Pt$_{5}$Sb$_{2}$ in Cmcm by DFT (r2SCAN) -> volume 18.1 Å³ per atom
C14H16O5 in P-1 by r2SCAN+rVV10 -> volume 8.6 Å³ per atom
HoI$_{2}$Cl in C2/m by r2SCAN+rVV10 -> volume 39.3 Å³ per atom
GaV$_{2}$O$_{5}$ in P$\bar{1}$ by r2SCAN+U -> volume 10.3 Å³ per atom
CsCdAuSe$_{2}$ in Cmme by r2SCAN+rVV10 -> volume 30.1 Å³ per atom
Ta$_{4}$NbVC$_{3}$ in P3m1 by DFT (r2SCAN) -> volume 13.4 Å³ per atom
CuTaF$_{6}$ in P4$_{2}$/mcm by DFT (r2SCAN) -> volume 12.6 Å³ per atom
Fr$_{2}$MnI$_{2}$Cl$_{4}$ in I4/mmm by DFT (r2SCAN) -> volume 34.8 Å³ per atom
SbO(PO$_{4}$) in C2/c by DFT (r2SCAN) -> volume 12.5 Å³ per atom [expt.: volume = 12.35 Å³/atom (diffraction)]
MnBPO in Pmc2$_{1}$ by DFT (r2SCAN) -> volume 12.5 Å³ per atom
Fe$_{3}$AlO$_{6}$ in R3 by DFT (r2SCAN) -> volume 9.6 Å³ per atom
Cu3HgZn in C2/c by PET-OMat-S (machine-learned potential) -> volume 14.3 Å³ per atom